Calculated properties

## CsPbBr2Cl (space group Cmcm)
HSE06 results
computed lowest direct bandgap: 3.93 eV
computed SOC-corrected band gap: 3.06 eV
computed SOC-corrected minimum direct gap: 3.15 eV
measured: CsPbBr2Cl (alloy, Pnma): band gap 2.59 eV

## Be5Si2N6 (space group Pmm2, no. 25)
r2SCAN results
computed lowest direct bandgap: 3.80 eV

## BaZr2O5 (space group C2/m)
r2SCAN results
computed lowest direct bandgap: 3.93 eV

## Cs2GeS3 (space group C2/m, no. 12)
HSE06 results
computed lowest direct bandgap: 3.65 eV
computed SOC-corrected band gap: 3.55 eV